{"formula": "Rb2Hg2PuTe4", "sg": "C2/m", "xc": "r2SCAN+rVV10", "volume [Å³/atom]": 36}
{"formula": "tantalum trisulfide", "sg": "P2₁/m", "xc": "r2SCAN+rVV10", "volume [Å³/atom]": 19, "measured": "TaS3 (C2/m): volume = 19.46 Å³/atom (293 K, diffraction)"}
{"formula": "AgO₈Te₂Y", "sg": "I-4", "xc": "r2SCAN meta-GGA", "volume [Å³/atom]": 13}
{"formula": "BaPd2P2", "sg": "P4/mmm", "xc": "r2SCAN-L", "volume [Å³/atom]": 21}
{"formula": "C₅Hf₅Ti", "sg": "C2/m", "xc": "r2SCAN meta-GGA", "volume [Å³/atom]": 13}
{"formula": "La₂Pd₈Sb", "sg": "Amm2", "xc": "r2SCAN meta-GGA", "volume [Å³/atom]": 20}
{"formula": "C₁₈H₁₆B₂F₈N₄", "sg": "P-1", "xc": "r2SCAN+rVV10", "volume [Å³/atom]": 9, "measured": "volume = 10.11 Å³/atom (180 K, diffraction)"}
{"formula": "Ca2TiTa2N5", "sg": "R3m", "xc": "r2SCAN meta-GGA", "volume [Å³/atom]": 12}
{"formula": "Ca₂FeNPd", "sg": "P4/mmm", "xc": "r2SCAN meta-GGA", "volume [Å³/atom]": 18}
{"formula": "Br₅CeCsLi", "sg": "C2/c", "xc": "r2SCAN+U", "volume [Å³/atom]": 40}
{"formula": "LaVₓAs₁₋ₓO₄ (x = 0.25)", "sg": "P2₁/c", "case": "disordered solid solution", "xc": "r2SCAN meta-GGA", "volume [Å³/atom]": 14}
{"formula": "zinc-blende CdSe", "sg": "F-43m", "xc": "HSE06 hybrid DFT", "volume [Å³/atom]": 29, "measured": "CdSe (P63mc): volume = 28.05 Å³/atom (diffraction)"}
{"formula": "SrPb4SeS4", "sg": "Imm2", "xc": "PET-OMat-S (machine-learned potential)", "volume [Å³/atom]": 28}
{"formula": "NiPdRh₂", "sg": "P4/mmm", "xc": "r2SCAN meta-GGA", "volume [Å³/atom]": 13}
{"formula": "C₄Cr₄Y", "sg": "I4/m", "xc": "r2SCAN meta-GGA", "remark": "doubtful", "volume [Å³/atom]": 11}
{"formula": "C₃NbSiW", "sg": "P3m1", "case": "biaxially strained by +1.6% in the (10-10) plane", "xc": "DFT (PBEsol)", "volume [Å³/atom]": 12}
{"formula": "U₂W", "sg": "I4/mmm", "xc": "r2SCAN meta-GGA", "volume [Å³/atom]": 19}
{"formula": "Bi₂Ga₂Sn", "sg": "P4/mbm", "xc": "r2SCAN+rVV10", "volume [Å³/atom]": 27}
{"formula": "As₂Ga₃InN₂", "sg": "R3m", "xc": "HSE06 hybrid DFT", "volume [Å³/atom]": 18}
{"formula": "Ti2IBr2Cl", "sg": "Pmn21", "xc": "r2SCAN+U+rVV10", "volume [Å³/atom]": 29}
{"formula": "Al₈FeLa₄Ni₄Ru₃", "sg": "I-42m", "xc": "SevenNet-l3i5 (machine-learned potential)", "volume [Å³/atom]": 18}
{"formula": "Ga₄S₃Se", "sg": "Cm", "xc": "HSE06+D3(BJ)", "volume [Å³/atom]": 21}
{"formula": "BrCLiO₂", "sg": "Pmmn", "xc": "r2SCAN+rVV10", "volume [Å³/atom]": 17}
{"formula": "Ge₅Sn₃", "sg": "Cm", "xc": "r2SCAN meta-GGA", "volume [Å³/atom]": 27}
{"formula": "FeOPdTe", "sg": "P4/nmm", "xc": "DFT (PBEsol)", "volume [Å³/atom]": 16}
{"formula": "BSiTi₃", "sg": "Cmcm", "case": "under 4 GPa pressure", "xc": "DFT (PBEsol)", "volume [Å³/atom]": 13}
{"formula": "Mo₃Ru", "sg": "Immm", "xc": "r2SCAN meta-GGA", "volume [Å³/atom]": 15}
{"formula": "Ca₂Ga₂O₅", "sg": "Ima2", "xc": "r2SCAN meta-GGA", "volume [Å³/atom]": 12}
{"formula": "AgIn₅S₈", "sg": "R-3m", "xc": "r2SCAN+rVV10", "volume [Å³/atom]": 23}
{"formula": "AlGe₂HfTa₄", "sg": "I4/mcm", "xc": "r2SCAN meta-GGA", "volume [Å³/atom]": 17}
{"formula": "IrRuSc₃Tl", "sg": "I4/mmm", "xc": "r2SCAN+SOC", "volume [Å³/atom]": 19}
{"formula": "As₄Ca₃Cu₂Mg₂", "sg": "P-3m1", "xc": "PET-OMAD-S (machine-learned potential)", "volume [Å³/atom]": 21}